DFT results

| Crystal | Space group | System | Method | Remark | Result | measured |
|---|---|---|---|---|---|---|
| AlPtO4 | I41md | at T = 300 K | r2SCAN | - | lattice thermal conductivity 41 W/(m K); isotopically pure lattice thermal conductivity 42 W/(m K); lattice thermal conductivity in 100 nm grains 17 W/(m K); lattice thermal diffusivity 14 mm²/s; isochoric heat capacity 2.86 MJ/(m³ K); heat capacity weighted anharmonic linewidth percent of frequency 0.57 | - |
| wurtzite AlSb | P63mc | p-type conduction | r2SCAN with spin–orbit coupling | The undoped crystal's own electrons and holes change the coefficient by 10 μV/K or more up to 10¹⁸ per cm³ at 900 K, and the second set's often at heavier doping and lower temperature too. Those values hang on the gap, and on giving electrons and holes the same relaxation time. r2SCAN usually makes a gap too narrow. HSE06 gives these bands a gap of 1.42 eV | highest power factor over relaxation time (with a coefficient of at least 100 microvolt per K, 300 K) 3.3 ×10¹⁰ W/(m K² s) | - |
| stannite SnCdCu2S4 | I-42m | tin on the copper site (Sn(Cu)) | r2SCAN with HSE06 band edges | further charges may be stable | zero phonon line (electron capture at charge +2) 0.84 eV; relaxation energy (electron capture at charge +2) 0.36 eV; mean phonon energy (electron capture at charge +2) 30 meV; lower bound on the Huang Rhys factor (electron capture at charge +2) 12.1; classical barrier to nonradiative capture (electron capture at charge +2) 0.15 eV; emission peak if radiative (electron capture at charge +2) 0.47 eV | - |
| La2Hf2O7 (110)/rhombohedral LaAlO3 (10-14) stack | - | - | r2SCAN+rVV10 | - | work of separation 1.04 J/m²; shortest distance across 2.04 Å; interface dipole -0.673 eV | - |
| BaRu2O5 | Cmmm | - | r2SCAN | - | net magnetic moment 0.00 μB/atom | - |
| CrCsBr3 | C2/c | - | r2SCAN+U+rVV10 | - | bulk modulus 18 GPa | - |
| Zr12Li2O25 | P1 | - | HSE06 | - | electronic permittivity 3.42; lowest optical vibration at Γ 30 cm⁻¹; highest vibration at Γ, with the longitudinal shift 944 cm⁻¹ | - |
| ScVO4 | P2/c | -2.4% uniaxial strain along [010], other dimensions held | r2SCAN | without LO-TO splitting | highest zone-center phonon frequency 873 cm-1 | unstrained ScVO4 (I41/a): highest zone-centre phonon 826.1 cm⁻¹ (powder, Raman) |
| Sb3TeS6 | P21/m | - | r2SCAN+rVV10 | - | states at the Fermi level per eV per atom of its element (Sb 5s) 0.001; states at the Fermi level per eV per atom of its element (Sb 5p) 0.017; states at the Fermi level per eV per atom of its element (Te 5s) 0.012; states at the Fermi level per eV per atom of its element (Te 5p) 0.19; states at the Fermi level per eV per atom of its element (S 3p) 0.023 | - |
| MnRbI3 | P-1 | - | r2SCAN+U+rVV10 | - | net magnetic moment 0.00 μB/atom | - |
| La2RhTe | R-3m | - | r2SCAN+rVV10 | - | nearest neighbours (La–Rh) 2.93 Å; nearest neighbours (La–Te) 3.30 Å | - |
| RbPtO6Cl | P312 | +1% uniaxial strain along [0001], other dimensions held | PBEsol | - | static dielectric constant 9.3 | - |
| chalcopyrite MgSiP2 | I-42d | carbon substituting for phosphorus (C(P)), in the growth environment that most promotes this defect | r2SCAN with HSE06 band edges | further charges may be stable | formation energy with Fermi level at valence band top (charge +1) 3.31 eV; formation energy with Fermi level at valence band top (charge 0) 2.88 eV; formation energy with Fermi level at valence band top (charge -1) 3.22 eV | - |
| IrNi2Sb | P4/mmm | - | r2SCAN | - | interband ε2 (3 eV) 15; interband ε2 (5 eV) 8.3 | - |
| Rh2O3(II)-type Al2O3 | - | p-type conduction | r2SCAN with spin–orbit coupling | - | Seebeck coefficient at 300 K (doping 1e+18 per cm³) 643 μV/K; Seebeck coefficient at 300 K (doping 1e+19 per cm³) 446 μV/K; Seebeck coefficient at 300 K (doping 1e+20 per cm³) 260 μV/K; Seebeck coefficient at 300 K (doping 1e+21 per cm³) 133 μV/K | - |
| BaLiPO4 | P63 | - | r2SCAN | - | net magnetic moment 0.00 μB/atom | - |